Computed values

[r²SCAN+SOC] ZrIr (Cmcm), (001) surface, 6.5 Å film: theoretical band gap = 0.00 eV
[G₀W₀@HSE06 with spin-orbit coupling] GaSb, start: HSE06: theoretical band gap = 0.72 eV; vs experiment: band gap = 0.68 eV (sphalerite, 298 K)
[HSE06] TiNbVN₃ (Cm): theoretical band gap = 0.00 eV
[r2SCAN] RbCu₃SSe (P3m1): theoretical band gap = 1.52 eV
[HSE06] BaPb4S5 (Immm): theoretical band gap = 1.62 eV
[r2SCAN] ordered Sc₀.₈₇₅Al₀.₁₂₅N (Cmmm): theoretical band gap = 0.53 eV
[PBE0] KCaBN₂ (I4̄m2): theoretical band gap = 3.24 eV
[HSE06] ordered Sn₀.₅Ge₀.₅Se (Pmc2₁): theoretical band gap = 1.14 eV
[HSE06+D3] ordered In₀.₅Al₀.₅Sb (P4̄m2): theoretical band gap = 1.38 eV
[HSE06+D3] NaCl-type HgPo: theoretical band gap = 0.00 eV
[HISS] Hf₄PtRh (P4/mmm): theoretical band gap = 0.00 eV
[HSE06] LiBiO₃ (Pnna): theoretical band gap = 2.45 eV; vs experiment: LiBiO3 (Pccn): band gap = 1.63 eV
[rVV10] MgSn₂Cl₆ (C2/m): theoretical band gap = 2.83 eV
[HSE06] CaPdRuGe₂ (I4̄m2): theoretical band gap = 0.00 eV
[PBE0] SrB₆ (Pm3̄m): theoretical band gap = 1.08 eV; vs experiment: band gap = 1.15 eV (cubic hexaboride, single crystal, ARPES)
[r2SCAN] LaCe₂YP₄ (P2/m): theoretical band gap = 0.00 eV